{"formula": "CrNi6Sb", "sg": "P4/mmm", "xc": "r²SCAN-L", "computed band gap [eV]": 0.00}
{"formula": "MnB4 (manganese tetraboride)", "case": "film, in (010) orientation,, about 11 Å thick, with Ga for the outermost B", "xc": "HSE06", "spin polarisation near the Fermi level [%]": -44.64, "largest spin moment on one atom [μB]": 1.053}
{"formula": "wurtzite AlN", "sg": "P63mc", "case": "C on N's site next to Sc on Al's site", "xc": "PBE0", "remark": "C_N–Sc_Al(+4) may not be converged", "transition level above valence band (+4/+3) [eV]": 0.65}
{"formula": "ordered CdTe0.875Se0.125", "sg": "F-43m, cubic", "case": "F-for-Se substitution, in the growth that favours it most", "xc": "r²SCAN+rVV10 with HSE06 band edges", "formation energy with Fermi level in mid gap [eV]": 1.24}
{"formula": "Ca3Al2O6", "sg": "I4/mmm", "xc": "HSE06", "volume [Å³ per atom]": 11.5, "measured": "Ca3Al2O6 (Pm-3m): volume 13.43 Å³/atom (diffraction)"}
{"formula": "AlCaRh", "sg": "Pnma, orthorhombic", "xc": "r2SCAN", "elastic constant (C11) [GPa]": 130, "elastic constant (C12) [GPa]": 54.6, "elastic constant (C13) [GPa]": 63.2, "elastic constant (C22) [GPa]": 109, "elastic constant (C23) [GPa]": 82.7, "elastic constant (C33) [GPa]": 111}
{"formula": "FLaTe", "sg": "P-6m2, hexagonal", "xc": "r2SCAN", "refractive indices for light polarised (across c)": 2.611, "refractive indices for light polarised (along c)": 2.746}
{"formula": "Ge2La3Rh", "sg": "Pnma, orthorhombic", "xc": "r2SCAN", "mean Bader charge (La) [e]": 1.35, "mean Bader charge (Rh) [e]": -1.14, "mean Bader charge (Ge) [e]": -1.46}